According to PBEsol, MgCdTe2 (space group R3m) has a Debye temperature from elastic constants of 168.7 K.
According to PBEsol, YAlN2 (space group P3m1) has a Debye temperature from elastic constants of 438.4 K.
According to PBEsol, VWN2 (space group P-6m2) has a Debye temperature from elastic constants of 714.6 K.
According to PBE, InBN2 (space group P-4m2) has a Debye temperature from elastic constants of 640.3 K.
At the PBEsol level, NaCs3Cl4 (space group Pm-3m) shows a Debye temperature from elastic constants of 151.8 K.
At the PBEsol level, FeAsS (space group P21/c) shows a Debye temperature from elastic constants of 611.7 K.
At the PBEsol level, CaBa3S4 (space group Pm-3m) shows a Debye temperature from elastic constants of 280.9 K.
Experimentally, Fe2SrAs2 (I4/mmm) has a Debye temperature of 245 K (in the distorted spin-density-wave phase, from the low-temperature heat capacity, on a single crystal). According to PBEsol, Fe2SrAs2 (space group Fmmm) has a Debye temperature from elastic constants of 341.6 K.
According to PET-OMAD-S (machine-learned potential), delafossite InCuO2 (space group R-3m) has a Debye temperature from elastic constants of 315.8 K.
According to PBEsol, HfSiC2 (space group P-4m2) (+0.75% biaxial strain in the (001) plane) has a Debye temperature from elastic constants of 344.3 K.
According to PBEsol, SbAuPdSn (space group P3m1) has a Debye temperature from elastic constants of 202.6 K.
At the PET-OMAD-S (machine-learned potential) level, Al2TaB6 (space group R-3m) shows a Debye temperature from elastic constants of 753.4 K.
According to PBEsol, gamma-CuTi-type AgZr has a Debye temperature from elastic constants of 310.1 K.
Experimentally, TiO2 (phase not stated) has a Debye temperature of 760 K (calorimetric, low-temperature limit). According to PBEsol, baddeleyite TiO2 has a Debye temperature from elastic constants of 735.8 K.
At the PBEsol level, AlB2As3 (space group I-4m2) shows a Debye temperature from elastic constants of 525.1 K.
At the PBEsol level, MgSc (space group R-3m) shows a Debye temperature from elastic constants of 394.6 K.